Computed values

LaFe9Si4 (space group #140)
functional: r²SCAN
electronic density of states at the Fermi level N(E_F): 0.67 per eV per atom

Li13In3 (space group Fd-3m)
functional: r²SCAN
In-5s N(E_F) per eV per In atom: 0.029
In-5p N(E_F) per eV per In atom: 0.44

36H-SiC (space group #156)
functional: r²SCAN
remark: without LO-TO splitting
ω_max(Γ): 972 cm⁻¹
measured: SiC (3-layer polytype, F-43m): highest zone-centre phonon 795 cm⁻¹ (Raman)

Im-3m Li(110) on I4/mcm Ta2B(211), fit 2
functional: r²SCAN+rVV10
ideal work of separation (W_sep): 2.36 J m-2
smallest cross-interface atomic separation: 2.25 Å
contact potential difference (CPD): -1.30 eV

CdAuF5 (space group #2)
functional: HSE
average volume per atom: 18 Å3/atom

Sc4Ge2C (space group #139)
functional: r²SCAN
average volume per atom: 19 Å3/atom

C8H8N2O (space group #2)
functional: r²SCAN+rVV10
O-site V_zz: -12.6 ×10²¹ V/m²
oxygen electric field gradient (EFG) asymmetry parameter: 0.74
O NQCC (absolute value): 7.82 MHz
frequency of the uppermost O NQR line: 2.16 MHz

natrotantite (Na2Ta4O11)
functional: GGA-PBEsol
average volume per atom: 12 Å3/atom
measured: volume 11.92 Å³/atom (293 K, diffraction)

Hf3Mn2In3 (space group P-62m)
functional: r²SCAN
C11: 148 GPa
C12: 35.6 GPa
C13: 89.2 GPa
C33: 139 GPa
C44: 77.8 GPa

Al5AsSb4 (space group R3m), at 6 GPa
functional: AM05
calculated minimum direct band gap: 0.613 eV

Rb3BiSe3 (space group #198)
functional: r²SCAN+rVV10
mean Rb Bader volume: 29.1 Å^3
mean Bi Bader volume: 35.2 Å^3
mean Se Bader volume: 44.5 Å^3

Sr2ZnAsN(10-1) (space group #11), As-terminated, with Sr beneath
functional: r²SCAN
E_surf: 0.8 J m-2

Ba2TiO4 (space group P21/c)
functional: r²SCAN0
average volume per atom: 18 Å3/atom
measured: volume 17.61 Å³/atom (diffraction)

BaSnS2 (space group Pm)
functional: WC
average volume per atom: 27 Å3/atom
measured: BaSnS2 (P21/c): volume 28.57 Å³/atom (diffraction)

Li5TlO4 (space group #137), F_{O} center, Wyckoff position 8g (0.25, 0.13, 0.91)
functional: r²SCAN with HSE06 band edges
remark: further charges may be stable
N_unpaired (q = +1): 0.00
N_unpaired (q = 0): 1

antifluorite Mg2C
functional: r²SCAN + SOC
remark: The undoped crystal's own electrons and holes change the coefficient by 10 μV/K or more up to 10¹⁸ per cm³ at 900 K, and the second set's often at heavier doping and lower temperature too. Those values hang on the gap, and on giving electrons and holes the same relaxation time. r2SCAN usually makes a gap too narrow. HSE06 gives these bands a gap of 1.39 eV
600 K thermoelectric power (TEP) without doping: -490 μV K⁻¹
900 K thermoelectric power (TEP) without doping: -321 μV K⁻¹

Na5AgAs2 (space group R-3m)
functional: GGA-PBEsol
bulk modulus B_0: 28 GPa

KSnBr2F (space group #11)
functional: HSE
calculated E_g (monolayer): 4.06 eV

La3SnO3 (space group #12)
functional: r²SCAN
C44: 38.0 GPa
C55: 40.8 GPa
C66: 37.6 GPa
C15: 7.9 GPa
C25: -0.2 GPa
C35: -12.5 GPa

UAsSe (space group #129)
functional: GGA-PBEsol
magnetization M: 0.8 μ_B/atom
measured: saturation moment per atom 0.43 μB (4.2 K, spontaneous moment from easy-axis magnetisation)

Ta4V2C3 (space group P3m1)
functional: HSE
density of states N(E) averaged over approximately E_F ± 0.2 eV: 0.268 states/eV per atom

a-Ga2O3 in contact with 4H-SiC
functional: r²SCAN with hybrid band edges
remark: a learned potential made the glass; this method failed a lab check: barrier for electrons
conduction-band offset ΔE_c (Ga2O3 relative to 4H-SiC): -1.01 eV
measured: the interface of SiC with Ga2O3 (amorphous): conduction band offset 0.89 eV (SiC's edge is the higher, amorphous Ga2O3 with 6H-SiC, by PVD, XPS Kraut method)

Ba3Sc2S6 (space group R-3c)
functional: r²SCAN
magnetization M: 0.0 μ_B/atom

YNiAl(0001) (space group #189), Y3Ni-terminated, with Ni2Al3 beneath
functional: r²SCAN
WF: 3.2 eV